Calculated properties

crystal  symmetry  case  method  cell volume per atom [Å³ per atom]  expt.
Ag2MnAsS4  I-4  -  r2SCAN meta-GGA  22.6  -
orthorhombic PdZn$_5$  Amm2  -  r2SCAN meta-GGA  13.9  -
rhombohedral Ge$_2$O$_3$H$_2$  R$\bar{3}$  -  r²SCAN+D3(BJ)  12.9  -
GePS  Pnma  -  r2SCAN meta-GGA  23.3  -
tetragonal AgIn$_3$P$_2$Te$_2$  P$\bar{4}$m2  -  r²SCAN+rVV10  29.2  -
hexagonal Lu$_2$Cu$_3$GaO$_6$  P6$_3$/mcm  -  r²SCAN+U  13.3  -
orthorhombic CaSn$_2$Se$_2$S  Amm2  -  HSE06 hybrid DFT  26.1  -
triclinic Ag$_4$Zn$_4$AlGa$_3$Te$_{12}$  P1  -  DFT (PBEsol)  29.2  -
orthorhombic ScRhAgAu  Pmmm  -  r2SCAN meta-GGA  16.5  -
orthorhombic TlHgZrF$_7$  Cmcm  -  r2SCAN meta-GGA  16.8  -
monoclinic CdMoTe$_2$  Pm  -  r²SCAN+rVV10  31.2  -
monoclinic Cu$_2$SiS$_3$  -  -  r2SCAN meta-GGA  17.4  -
tetragonal Li$_4$RhBeH$_4$  P4mm  -  r2SCAN meta-GGA  8.4  -
tetragonal Pd$_3$Te  I$\bar{4}$  -  r2SCAN meta-GGA  17.4  -
rhombohedral AgTaF$_6$  R$\bar{3}$  -  r2SCAN meta-GGA  16.2  AgTaF6 (P42/mcm): volume 14.98 Å³/atom (diffraction)
tetragonal InAlP$_2$  I$\bar{4}$2d  (001) in-plane biaxial strain of +1.5%  LAK  23.8  -
tetragonal Ca$_2$ScNi$_7$P$_3$  I$\bar{4}$m2  -  r2SCAN meta-GGA  14.2  -
monoclinic Cu$_3$AuZn$_2$  C2/c  -  r2SCAN meta-GGA  13.4  -
Na2BaPuCl8  P2/m  -  r²SCAN+rVV10  26.7  -
monoclinic Bi$_{16}$Ge$_{16}$IrTe$_{47}$  Cm  -  r²SCAN+rVV10  33.2  -
monoclinic Hf$_2$S$_3$Se  C2/m  -  rev-vdW-DF2  23.4  -
orthorhombic Ta$_2$NbIr$_3$Ga$_3$  Amm2  Amm2 configuration, 67% heteroatomic pairs  PET-OMat-S (machine-learned potential)  15.8  -
chalcopyrite ZnSnAs$_2$  I$\bar{4}$2d  (001) in-plane biaxial strain of +0.5%  HSE12s  25.5  unstrained ZnSnAs2 (I-42d): volume 25.04 Å³/atom (diffraction)
Nb2WMo  Pmmm  -  PET-OMAD-S (machine-learned potential)  16.4  -